DFT results

Hg2Cd2ZnSe5 (I-4m2)
functional: HSE06 hybrid DFT
computed Eg (direct): 0.78 eV

C6H5AsN2S2 (P-1)
functional: r2SCAN+rVV10
computed Eg (direct): 1.54 eV

Ag2WS4 (P-42m)
functional: r2SCAN+rVV10
computed Eg (direct): 1.45 eV
computed band gap in the presence of spin-orbit coupling: 1.21 eV

Cu2NiGeS4 (C2)
functional: HSE06 hybrid DFT
computed Eg (direct): 1.44 eV
lab value: Cu2NiGeS4 (I-4): band gap 1.8 eV (film)

C2H8N8O6Sr (C2/c)
functional: r2SCAN+rVV10
computed Eg (direct): 3.74 eV

Ca3(BO3)As (P63/mmc)
functional: HSE06 hybrid DFT
computed Eg (direct): 3.05 eV
computed band gap in the presence of spin-orbit coupling: 2.99 eV

SrMgP2O7 (P21/c)
functional: HSE06 hybrid DFT
computed Eg (direct): 7.39 eV
computed band gap in the presence of spin-orbit coupling: 7.39 eV

LaY3O6 (Ia-3)
functional: HSE06 hybrid DFT
computed Eg (direct): 5.56 eV
computed band gap in the presence of spin-orbit coupling: 5.46 eV
ρ_calc: 5.32 g/cm³
energy relative to the most stable decomposition products: 26 meV atom⁻¹

TlCdHfF7 (Cmcm)
functional: HSE06 hybrid DFT
computed Eg (direct): 6.36 eV
computed band gap in the presence of spin-orbit coupling: 6.17 eV
computed Eg^dir (with SOC): 6.17 eV

Ba3RuO6 (P21/c)
functional: HSE06 hybrid DFT
computed Eg (direct): 1.36 eV
computed band gap in the presence of spin-orbit coupling: 1.32 eV

K5UO5 (C2/m)
functional: r2SCAN+U
computed Eg (direct): 1.37 eV
computed band gap in the presence of spin-orbit coupling: 1.24 eV

Hg2SnSe4 (I-4)
functional: HSE06 hybrid DFT
computed Eg (direct): 1.01 eV

WMoTe4 (P-6m2)
functional: r2SCAN+rVV10
computed Eg (direct): 0.98 eV
computed band gap in the presence of spin-orbit coupling: 0.65 eV

Na2LiIrH6 (P-3m1)
functional: HSE06 hybrid DFT
computed Eg (direct): 4.63 eV
computed band gap in the presence of spin-orbit coupling: 4.27 eV
computed Eg^dir (with SOC): 4.37 eV

BaBiO2(NO3) (Cm)
functional: HSE06 hybrid DFT
computed Eg (direct): 3.42 eV

LiBaHoTe3 (Cmcm)
functional: HSE06 hybrid DFT
remark: 4f levels left out
computed Eg (direct): 1.73 eV
computed band gap in the presence of spin-orbit coupling: 1.26 eV
computed Eg^dir (with SOC): 1.59 eV